crystal  space group  system  method  result  observed
MnB4  P21/c  -  PBE+D3  elastic constant C33 559 GPa; elastic constant C44 250 GPa; elastic constant C66 247 GPa  -
Gd4Rb3CsO8  R-3m  -  HSE12  elastic constant C33 142.7 GPa; elastic constant C44 27.66 GPa; largest spin moment on one atom 6.954 μB; Poisson's ratio (Hill average) 0.266; longitudinal speed of sound in a polycrystal 4.684 km/s; transverse speed of sound in a polycrystal 2.646 km/s  -
dolomite CaMgC2O6  R-3  -  MS2  elastic constant C33 113 GPa; elastic constant C44 41.4 GPa; elastic constant C66 70.4 GPa  C33 115 GPa (Brillouin scattering), C44 39.8 GPa (ultrasonic)
NiSO4·H2O  C2/c  -  DFT-PBE  elastic constant C33 89.4 GPa; elastic constant C44 33.2 GPa; elastic constant C66 32.0 GPa  -
antifluorite PbMg2  -  -  hybrid DFT (HSE06)  elastic constant C33 77.7 GPa; elastic constant C44 34.7 GPa; elastic constant C66 34.7 GPa  C44 30.9 GPa
SiBr3  R-3  on the lattice of SiI3  HSE06+D3  elastic constant C33 2.36 GPa; elastic constant C44 0.42 GPa; Poisson's ratio (Hill average) 0.217  -
cubic perovskite MnKF3  -  -  PBE+D3  elastic constant C33 107 GPa; elastic constant C44 23.3 GPa; elastic constant C66 23.3 GPa  C44 25.6 GPa (cubic, single crystal, Brillouin scattering)
Pb5Ge3O11  P3  -  optB88-vdW  elastic constant C33 91.6 GPa; elastic constant C44 19.9 GPa; elastic constant C66 21.2 GPa  C33 93 GPa (298 K, ultrasonic pulse superposition), C44 22.4 GPa (298 K, ultrasonic pulse superposition), C66 21.1 GPa (298 K, ultrasonic)
Al2Pt3Ca  P6/mmm  -  optB88-vdW  elastic constant C33 282.9 GPa; elastic constant C44 58.80 GPa; Poisson's ratio (Hill average) 0.276; longitudinal speed of sound in a polycrystal 4.701 km/s; transverse speed of sound in a polycrystal 2.615 km/s; elastic Debye temperature 330.9 K  -
β-GaLiO2  -  -  revPBE+D3  elastic constant C33 156 GPa; elastic constant C44 47.9 GPa; elastic constant C66 49.0 GPa  -
Sr2LiNS  P4/mmm  -  DFT-PBEsol  elastic constant C33 110.7 GPa; elastic constant C44 26.55 GPa; median energy of the optical transitions 4.219 eV; Poisson's ratio (Hill average) 0.217; longitudinal speed of sound in a polycrystal 5.438 km/s; transverse speed of sound in a polycrystal 3.270 km/s  -
tetragonal Pb2CsBr5  -  -  optB86b-vdW  elastic constant C33 19.9 GPa; elastic constant C44 11.0 GPa; elastic constant C66 17.7 GPa  -
rock-salt SrSe  Fm-3m  -  r2SCAN0  elastic constant C33 107 GPa; elastic constant C44 23.8 GPa; elastic constant C66 23.8 GPa  -
ScTlSe2  R-3m  -  DFT-PBEsol  elastic constant C33 92.33 GPa; elastic constant C44 33.48 GPa; Poisson's ratio (Hill average) 0.257; longitudinal speed of sound in a polycrystal 3.613 km/s; transverse speed of sound in a polycrystal 2.067 km/s; elastic Debye temperature 233.8 K  -
ScSb2  P4/nmm  -  DFT-PBEsol  elastic constant C33 130.6 GPa; elastic constant C44 13.61 GPa; highest zone-centre vibration of the computed cell 219.1 cm⁻¹; Poisson's ratio (Hill average) 0.330; longitudinal speed of sound in a polycrystal 4.069 km/s; transverse speed of sound in a polycrystal 2.051 km/s  -
rock-salt TiC  Fm-3m  -  DFT (r2SCAN)  elastic constant C33 530 GPa; elastic constant C44 188 GPa; elastic constant C66 188 GPa  C44 178.8 GPa
AlCo3Hf2  P6_3/mmc  -  DFT (r2SCAN)  elastic constant C33 324.3 GPa; elastic constant C44 43.29 GPa; Poisson's ratio (Hill average) 0.312; longitudinal speed of sound in a polycrystal 5.101 km/s; transverse speed of sound in a polycrystal 2.667 km/s; elastic Debye temperature 369.8 K  -
GaAlAu2O4  R-3m  -  DFT-PBEsol  elastic constant C33 480.8 GPa; elastic constant C44 31.68 GPa; Poisson's ratio (Hill average) 0.339; longitudinal speed of sound in a polycrystal 5.213 km/s; transverse speed of sound in a polycrystal 2.575 km/s; elastic Debye temperature 381.2 K  -
spinel Cr2CdSe4  -  -  LAK  elastic constant C33 91.7 GPa; elastic constant C44 38.3 GPa; elastic constant C66 38.3 GPa  -
Ra2SeF2  I4/mmm  -  DFT-PBEsol  elastic constant C33 79.38 GPa; elastic constant C44 14.13 GPa; Poisson's ratio (Hill average) 0.311; longitudinal speed of sound in a polycrystal 3.064 km/s; transverse speed of sound in a polycrystal 1.604 km/s; elastic Debye temperature 181.2 K  -
MgGa2Ge  P4/mmm  -  DFT-PBEsol  elastic constant C33 72.37 GPa; elastic constant C44 12.44 GPa; Drude plasma energy (mean over directions) 10.28 eV; Drude plasma energy (in the basal plane) 9.962 eV; Drude plasma energy (along c) 10.89 eV; resistivity times mean free path, ρλ (mean over directions) 6.451 10⁻¹⁶ Ω m²  -
NdB6  Pm-3m  -  DFT (r2SCAN)  elastic constant C33 485 GPa; elastic constant C44 74.3 GPa; elastic constant C66 74.3 GPa  C44 59 GPa (single crystal, 200 K, ultrasonic)
InNi3Sc4  R-3m  -  DFT (r2SCAN)  elastic constant C33 171.5 GPa; elastic constant C44 40.02 GPa; Poisson's ratio (Hill average) 0.327; longitudinal speed of sound in a polycrystal 5.253 km/s; transverse speed of sound in a polycrystal 2.665 km/s; elastic Debye temperature 344.1 K  -
MnAl6Ge2  P-62m  on the lattice of MnAl6Si2  DFT-PBEsol  elastic constant C33 151.3 GPa; elastic constant C44 64.03 GPa; Poisson's ratio (Hill average) 0.278; longitudinal speed of sound in a polycrystal 6.572 km/s; transverse speed of sound in a polycrystal 3.644 km/s; elastic Debye temperature 488.6 K  -